Calculated properties

Within r2SCAN, V6RhAl (Pm-3) is found to have a stiffness matrix element C11 of 357 GPa, a stiffness matrix element C12 of 127 GPa and a stiffness matrix element C44 of 79.0 GPa.
Within r2SCAN+SOC, Cs4HfTe4 (I-42m) is found to have a valence-band spin splitting of 10 meV, a spin-orbit-induced spin splitting in the conduction band of 12 meV and a spin-splitting strength α in the conduction band of 0.25 eV Å.
RuMnNbTa (#99) was studied in r2SCAN, where its ρλ product along the least favorable axis equals 25.1 ×10⁻¹⁶ Ω m².
Within HSE06, the v_Zn defect in Zn3O9S2 (#11) (reduced coordinates (0.37, 0.25, 0.26), position 2e) is found to have a charge-state transition level (0/-1) referenced to the VBM of 0.59 eV, a charge-state transition level (0/-1) under the CBM of 5.03 eV, a charge-state transition level (-1/-2) referenced to the VBM of 1.64 eV and a charge-state transition level (-1/-2) under the CBM of 3.98 eV.
Within RS-DDH, TaRb2SI5 (#107) (in the Rb2TaSBr5 lattice) is found to have a calculated minimum direct energy gap of 1.683 eV.
NiSbP (#198) was studied in r2SCAN, where its nickel electric field gradient (V_zz) equals -2.11 ×10²¹ V/m², its η of the EFG at Ni equals 0.00, its modulus of the nickel nuclear quadrupole coupling e²Qq/h equals 8.25 MHz, its maximum nickel nuclear quadrupole resonance (NQR) frequency equals 4.12 MHz, its antimony electric field gradient (V_zz) equals 9.84 ×10²¹ V/m² and its η of the EFG at Sb equals 0.00.
Within r2SCAN+rVV10, melt-quenched amorphous Ti0.39Hf0.37Zr0.24O2 (remark: a learned potential made the glass) is found to have a density ρ of 6.38 g/cm^3.
MoSSe (#8) ((100)-plane biaxial strain: +2.25%) was studied in rVV10, where its lowest zone-center optical phonon frequency (negative if imaginary) equals 110.2 1/cm.
Within r2SCAN, Fe2Ba2OSe2F2 (#139) is found to have a root-mean-square displacement of Ba along one axis at 298 K of 0.092 Å, a root-mean-square displacement of Fe along one axis at 298 K of 0.104 Å, a root-mean-square displacement of O along one axis at 298 K of 0.103 Å, a root-mean-square displacement of Se along one axis at 298 K of 0.090 Å and a root-mean-square displacement of F along one axis at 298 K of 0.107 Å.
the interface between TiSi and Si (100), with F segregated at the interface was studied in r2SCAN, where its interfacial energy σ equals 0.80 J/m2.
Within r2SCAN+rVV10, Ag2CdSnSe2S2 (C2) is found to have a selenium electric field gradient (V_zz) of 26.5 ×10²¹ V/m², a η of the EFG at Se of 0.45, a sulfur electric field gradient (V_zz) of 11.0 ×10²¹ V/m², a η of the EFG at S of 0.53, a modulus of the sulfur nuclear quadrupole coupling e²Qq/h of 18.4 MHz and a maximum sulfur nuclear quadrupole resonance (NQR) frequency of 9.64 MHz.
Within r2SCAN with HSE06 band edges, the interface between V and GaP (100) (remark: this method failed a lab check: a barrier's change between two contacts on one III–V crystal; this method failed a lab check: a barrier's change between two nitrides or other such compounds on Si or Ge) is found to have an electron injection barrier of 1.13 eV and a hole injection barrier of 1.10 eV.
Within AMSET (r2SCAN's bands fitted to HSE06's, with spin-orbit coupling), ordered GeSiBr0.5Cl0.5 (#164) (temperature: 300, bands: hse06, carriers: electrons, doping: 19) is found to have an n-type carrier mobility at 300 K computed with AMSET of 492 cm²/Vs, an electron drift mobility along the second-best axis at T = 300 K from AMSET of 737 cm²/Vs, a relative contribution of polar optical phonons to electron scattering in the pure crystal at 300 K of 92 %, a polar optical phonon scattering rate of electrons in the pure crystal at 300 K of 21.9 per ps, an AMSET carrier mobility at an n-type doping level of 10¹⁹ cm⁻³ and T = 300 K of 328 cm²/Vs and an electrical conductivity σ calculated with AMSET for 10¹⁹ cm⁻³ electron doping at 300 K of 526 S/cm.
Within vdW-DF3-opt2, K2NaYCl6 (R-3) (-3% biaxial strain in the (0001) plane) is found to have a calculated minimum direct energy gap of 5.240 eV.
Within r2SCAN, GaPt6Ba2Ge (#166) is found to have a d_NN(Pt–Ge) of 2.46 Å, a d_NN(Pt–Ga) of 2.54 Å and a d_NN(Ba–Pt) of 3.26 Å.
ordered Mg0.5Cd0.5GeAs2 (#82) was studied in r2SCAN+rVV10, where its root-mean-square displacement of Mg along one axis at 298 K equals 0.121 Å, its root-mean-square displacement of Cd along one axis at 298 K equals 0.127 Å, its root-mean-square displacement of Ge along one axis at 298 K equals 0.097 Å and its root-mean-square displacement of As along one axis at 298 K equals 0.102 Å.
Ga3Pt4Sr2Ge (#115) was studied in r2SCAN, where its modulus of the germanium nuclear quadrupole coupling e²Qq/h equals 21.2 MHz and its maximum germanium nuclear quadrupole resonance (NQR) frequency equals 3.53 MHz.
CoSr2LiN2 (#136) was studied in r2SCAN, where its bulk modulus K equals 70 GPa.
Within r2SCAN, Al2GaIn3P6 (#21) (remark: doubtful) is found to have an effective mass of electrons of 0.19 mₑ.
Within r2SCAN, Pt2VTa (#123) is found to have a V-site μ_spin magnitude (incl. SOC) of 1.16 μB.
The H_i defect in AlSb was studied in r2SCAN+rVV10 with HSE06 band edges, where its charge-state transition level (+1/-1) referenced to the VBM equals 0.60 eV and its charge-state transition level (+1/-1) under the CBM equals 1.16 eV.
Within r2SCAN, NdRh3Si2 (Imma) is found to have a σ_abs/V for a small spherical nanoparticle in water at λ = 400–700 nm of 16 μm²/μm³ and a σ_abs/V for a small spherical nanoparticle in water at λ = 700–1350 nm of 4.5 μm²/μm³.
AlLa3S6 (#156) was studied in PBEsol (remark: without LO-TO splitting), where its highest optical phonon frequency at Γ equals 350 1/cm.
α-MoCs2O4 (#62) was studied in r2SCAN+rVV10, where its bulk modulus K equals 26 GPa.
NbMn2B4 (#71) was studied in rev-vdW-DF2, where its N(E) within ~0.2 eV of E_F equals 0.377 states/eV per atom, its DOS spin polarization near E_F equals -15.11 % and its maximum local spin moment equals 1.900 μB.
Li6OCl4 (#167) was studied in r2SCAN, where its in-plane (ab) electron effective mass equals 0.58 mₑ and its electron effective mass m_e* along the c direction equals 0.42 mₑ.
Within r2SCAN, Ga2Ir4NiFe (#123) is found to have a d_NN(Ir–Ga) of 2.59 Å, a d_NN(Ni–Ir) of 2.59 Å and a d_NN(Fe–Ir) of 2.60 Å.
CoPd (Pmma) was studied in r2SCAN, where its calculated bandgap energy equals 0.0 eV. As measured, Pd0.5Co0.5 (alloy) has a band gap of 0 eV (metallic, no gap).
Within r2SCAN, orthorhombic GaLaO3 ((001)-plane biaxial strain: +1.5%) is found to have a lattice parameter along the a axis of 5.584 Å, a b-axis lattice constant of 7.899 Å, a unit-cell edge length c of 5.457 Å, a density ρ of 7.082 g/cm^3, a mean nearest-neighbour (NN) spacing of 2.072 Å and a shortest Ga–neighbor distance in the first coordination shell of 1.979 Å. Experimentally, GaLaO3 (Pnma) has a = 5.492 Å (295 K, diffraction, on the paper's own axes). Experimentally, unstrained GaLaO3 (perovskite, Pnma) has a density of 7.208 g/cm³ (from unit-cell volume).
Tin-site vanadium in cubic SnO2 (#205) was studied in r2SCAN with HSE06 band edges (remark: further charges may be stable), where its zero-phonon line energy E_ZPL for capture of a hole by the defect with charge 0 equals 1.64 eV, its reorganization energy for hole capture by the q = 0 defect equals 0.57 eV, its mean energy of the phonons coupled to hole capture by a centre of charge 0 equals 69 meV, its HR factor S, lower limit (h⁺ capture, charge state 0) equals 8.2 and its emission peak energy for radiative hole capture in charge state 0 equals 1.07 eV.
Within r2SCAN, a-Ni64Ir18P18 (remark: a learned potential made the glass) is found to have a specific heat capacity in the harmonic approximation at 100 K of 0.177 kJ/(kg K), a specific heat capacity in the harmonic approximation at 150 K of 0.234 kJ/(kg K), a specific heat capacity in the harmonic approximation at 200 K of 0.264 kJ/(kg K), a specific heat capacity in the harmonic approximation at 250 K of 0.282 kJ/(kg K), a specific heat capacity in the harmonic approximation at 300 K of 0.293 kJ/(kg K) and a specific heat capacity in the harmonic approximation at 400 K of 0.304 kJ/(kg K).
Within r2SCAN, Ag3Ba4Ge20 (#223) is found to have a lattice parameter along the a axis of 10.880 Å. As measured, Ag3Ba4Ge20 (Pm-3n) has a = 10.84 Å (diffraction).